Computed values

Calculations on copper zirconate in Pnma with HSE06 yield a HSE06-calculated average altermagnetic (AM) splitting of opposite-spin bands of 0.025 eV.

Calculations on SrScMg4 in F-43m with r2SCAN yield a distance between nearest magnesium atoms of 3.03 Å, a shortest Sc–Mg bond length of 3.58 Å and a shortest Sr–Mg bond length of 3.59 Å.

With r2SCAN, we obtain for BaRh3GeB in Cmcm a ⟨q_Bader⟩(Ba) of 1.21 e, a ⟨q_Bader⟩(Rh) of -0.48 e, a ⟨q_Bader⟩(Ge) of 0.10 e and a ⟨q_Bader⟩(B) of 0.14 e.

Calculations on Sc4CP2 in R-3m with r2SCAN yield a ρ of 3.23 g/cm^3, a decomposition energy ΔEd (compound minus competing phases) of 189 meV/atom, an E_coh of 5.40 eV/atom and a DOS at the Fermi level of 0.12 per eV per atom.

Calculations on the (110) surface of WMoGe4 in P4/mmm (9.3 Å film) with vdW-DF3-opt1 yield a DOS near EF (about ±0.2 eV) of 0.656 states/eV per atom.

In experiments on Sn2S3 (Pnma), the surface ionisation energy is 4.66 eV (single crystal, XPS valence band edge and secondary electron cutoff). With HSE06, we obtain for the (001) surface of ottemannite Sn2S3 in Pnma (ending in S over Sn, from the bulk band edges) a surface IP of 5.60 eV.

With r2SCAN, we obtain for TaPd5Al4 in P4/mmm a 450 nm reflectance of 29 %, a 550 nm reflectance of 51 %, a 633 nm reflectance of 65 % and a 650 nm reflectance of 65 %.

Calculations on the LaCrAsO(0 0 1) surface in P4/nmm (As-terminated, with 2 Cr beneath) with r2SCAN yield a vacuum work function of 5.14 eV.

With r2SCAN, we obtain for ordered Ca2BO3Br0.5Cl0.5 in P3m1 a hole conductivity effective mass (directional harmonic mean) of 1.361 m0.

Calculations on Sr3Fe2O6 in R-3c with r2SCAN+U yield a Fe 3d electron count per atom (filled states) of 5.7, a centre of gravity of the occupied Fe 3d states with respect to the top of the valence band of -5.74 eV, an O 2p electron count per atom (filled states) of 5.3 and a centre of gravity of the occupied O 2p states with respect to the top of the valence band of -2.36 eV.

Calculations on K2CrNpTe4 in P2/m with r2SCAN+rVV10 yield a ρλ product along the least favorable axis of 331 ×10⁻¹⁶ Ω m² and a current spin polarisation P of 100 %.

With r2SCAN+rVV10, we obtain for Tl2SnSeS in P21/m a Vzz at the Sn nucleus of -12.8 ×10²¹ V/m², a (Vxx − Vyy)/Vzz at the Sn site of 0.12, a Vzz at the Se nucleus of -16.1 ×10²¹ V/m², a (Vxx − Vyy)/Vzz at the Se site of 0.65, a Vzz at the S nucleus of 6.71 ×10²¹ V/m² and a (Vxx − Vyy)/Vzz at the S site of 0.13.